{"compound": "CaV₂O₄", "space_group": "#227", "method": "MS1", "average volume per atom [Å³/atom]": 12.2, "experiment": "CaV2O4 (Pnma): volume 10.54 Å³/atom (diffraction)"}
{"compound": "Sr₂RhGa₂", "space_group": "#12", "method": "DFT (r2SCAN)", "mean Sr Bader volume [Å³]": 21.4, "mean Rh Bader volume [Å³]": 27.8, "mean Ga Bader volume [Å³]": 28.9}
{"compound": "Ba2AuCu", "space_group": "R3m", "system": "+2.4% uniaxial strain along [1-100]", "method": "DFT (r2SCAN)", "mean transverse normal strain [%]": -0.713}
{"compound": "CaCu₂S₂", "space_group": "#164", "system": "substitutional Cl on the S site", "method": "hybrid DFT (HSE06)", "(+/0) CTL above the VBM [eV]": 2.40, "(+/0) CTL below the CBM [eV]": 0.02}
{"compound": "wurtzite-stannite Cu₂HgGeS₄", "space_group": "#31", "system": "substitutional N on the S site, 2a position (0, 0.71, 0.65), optimal growth conditions for forming this defect", "method": "r²SCAN with HSE06 band edges", "E_form (EF at midgap) [eV]": 2.88}
{"compound": "CaLaIrPd", "space_group": "#216", "method": "DFT (r2SCAN)", "real relative permittivity (n² − k²) at 633 nm": -4.3, "imaginary part of the dielectric function at 633 nm": 17}
{"compound": "Ir₂S₃", "space_group": "#60", "method": "r²SCAN + spin-orbit coupling", "remark": "The undoped crystal's own electrons and holes change the coefficient by 10 μV/K or more up to 10¹⁸ per cm³ at 900 K, and the second set's often at heavier doping and lower temperature too. Those values hang on the gap, and on giving electrons and holes the same relaxation time. r2SCAN usually makes a gap too narrow", "Sa (undoped, 600 K) [uV/K]": 87, "Sa (undoped, 900 K) [uV/K]": 95, "undoped c-axis Seebeck coefficient at 600 K [uV/K]": 199, "undoped c-axis Seebeck coefficient at 900 K [uV/K]": 162}
{"compound": "CsIO₄", "space_group": "#62", "method": "r²SCAN shifted to the HSE06 gap", "static refractive index n(0)": 1.69, "electronic contribution to the dielectric constant": 2.86, "refractive index at 589 nm": 1.72, "Δn (long-wavelength limit)": 0.002, "optical birefringence at 589 nm": 0.003, "Abbe value": 35}